Computed values

With MACE-MPA-0+D3(BJ) (machine-learned potential), we obtain for C4H4N8O2 in P2_1/c a V/N of 11.0 A^3/atom. Measurements on it find a volume of 10.03 Å³/atom (153 K, diffraction).
With r²SCAN, we obtain for ZnMg8Ba3 in R3m a V/N of 31.3 A^3/atom.
Calculations on elemental nitrogen in P6_3/mmc (+4.5% [11-20] uniaxial strain) with HSE06+D3 (remark: doubtful: two programs disagree under rev-vdW-DF2) yield a V/N of 22.0 A^3/atom.
With r²SCAN, we obtain for Pb4LiRb3 in Cmcm a V/N of 39.6 A^3/atom.